| Formula | Symmetry | Case | Functional | Remark | Result | expt. |
|---|---|---|---|---|---|---|
| hexagonal BaCuPt | P-6m2 | at the lattice parameters of BaPtZn | HSEsol+SOC | - | calculated electronic band gap 0.00 eV | - |
| orthorhombic Cu2GeSe4Sr | Ama2 | magnesium substituting for copper (MgCu) | DFT-HSE06 | further charges may be stable | charge-state transition level (1+/1−) referenced to the VBM 1.59 eV; charge-state transition level (1+/1−) under the CBM 0.11 eV | - |
| P-1 HfZrO4(001) [baddeleyite (001)] on I23 Bi12GeO20(100) | - | - | r2SCAN+rVV10 with HSE06 band edges | - | valence-band offset (HfZrO4 minus Bi12GeO20) -0.527 eV; conduction-band offset (HfZrO4 minus Bi12GeO20) 1.47 eV | - |
| orthorhombic Ba2LaO3 | Immm | helium interstitial defect (He_i) | DFT-r2SCAN | - | He–host binding energy for a single guest atom -1.19 eV; relaxation volume of one He interstitial 7.0 Å³; change in total cell magnetisation on addition of one helium atom 0.00 Bohr magnetons | - |
| tetragonal Al4GdIn2Y | P4/mmm | 2/2 SL | DFT-HSE06 | - | average volume per atom 21.1 Å^3/atom | - |
| orthorhombic Al3BaCu2 | Cmcm | - | DFT-r2SCAN | - | real part of the dielectric constant at a wavelength of 633 nm 2.3; ε″(633 nm) 26 | - |
| SrAg6O4 | Pnna | - | DFT-r2SCAN | - | average volume per atom 16.4 Å^3/atom | volume = 16.39 Å³/atom (diffraction) |
| LiGaGeO4 | R-3 | at 300 K | DFT-r2SCAN | - | phonon thermal conductivity (κph) 6.9 W m-1 K-1; kL (no isotope scattering) 6.9 W m-1 K-1; lattice thermal conductivity κL for 100 nm grains 3.9 W m-1 K-1; phonon thermal diffusivity Dph 2.9 mm²/s; constant-volume volumetric heat capacity ρc_v 2.37 MJ/(m³ K); specific-heat-weighted anharmonic phonon linewidth in percent of frequency 1.3 | - |
| tetragonal Ag4Ba2Ga3Ge | P-4m2 | - | DFT-r2SCAN | - | absorptive part of the interband relative permittivity at 3 eV 5.3; absorptive part of the interband relative permittivity at 5 eV 5.4 | - |
| monoclinic O6Pt2Sr3 | C2/c | - | DFT-r2SCAN | - | distance to the convex hull 0.0 meV per atom; E_coh 5.12 eV/atom; density 7.83 g cm⁻³; heat of formation with spin-orbit effects included -2.055 eV/atom | - |
| triclinic C20H14N6PdS4 | P-1 | - | r2SCAN+rVV10 | - | distance to the convex hull 277 meV per atom; E_coh 5.08 eV/atom; density 1.85 g cm⁻³ | - |
| PrNi4Cd | F-43m | (100) surface, ending in 2 Ni over Pr and, on the other side, ending in Cd over 2 Ni | DFT-r2SCAN | - | surface energy γ̄ (mean of top and bottom surfaces) 1.69 J m⁻²; mean surface stress (fxx + fyy)/2 (tension positive) 1.3 N/m | - |